Simulation summary

[r²SCAN+rVV10] amorphous Hf58Ge30Si12 oxide (remark: a learned potential made the glass): constant-volume specific heat (harmonic approximation, 100 K) = 0.140 J g⁻¹ K⁻¹, constant-volume specific heat (harmonic approximation, 150 K) = 0.208 J g⁻¹ K⁻¹, constant-volume specific heat (harmonic approximation, 200 K) = 0.262 J g⁻¹ K⁻¹, constant-volume specific heat (harmonic approximation, 250 K) = 0.303 J g⁻¹ K⁻¹, constant-volume specific heat (harmonic approximation, 300 K) = 0.335 J g⁻¹ K⁻¹, constant-volume specific heat (harmonic approximation, 400 K) = 0.378 J g⁻¹ K⁻¹
[HSE06] bixbyite indium sesquioxide (Ia-3, cubic), C–Al complex (C_O–Al_In) (remark: Al_In–C_O(+6) may not be converged): (4+/6+) level relative to the valence band maximum = 1.53 eV, (4+/6+) level's depth below the conduction band minimum = 1.08 eV
[HSE06] BaCu2GeS4 (P3121): calculated minimum direct band gap = 2.45 eV; vs expt.: band gap = 2.47 eV (powder)
[r²SCAN] intermetallic Ca2MgNi2 (Immm, orthorhombic): ωp = 4.37 eV, r.m.s. Fermi speed = 5.63 ×10⁵ m/s, resistivity–mean free path product (ρλ) = 15.2 ×10⁻¹⁶ Ω m², minimum plasma frequency = 3.76 eV, largest principal plasma frequency = 4.72 eV, resistivity–mean free path product along the best axis = 12.9 ×10⁻¹⁶ Ω m²
[r²SCAN] Ta4ZnC3 (P63/mmc): enthalpy of formation = -0.60 eV atom⁻¹
[r²SCAN + spin-orbit coupling] Zn2TiO4 (Imma): bandgap (r2SCAN, SOC included) = 1.86 eV; vs expt.: Zn2TiO4 (cubic inverse spinel, Fd-3m): optical gap = 3.44 eV (direct Tauc plot, phase assigned within multiphase powder, diffuse reflectance Tauc plot)
[r²SCAN+rVV10] stannite CZGS (I-42m, tetragonal): enthalpy of formation = -0.57 eV atom⁻¹
[r²SCAN with HSE06 band edges] Zr3Pt on amorphous HfO2 (remark: a learned potential made the glass; doubtful): p-SBH = 4.395 eV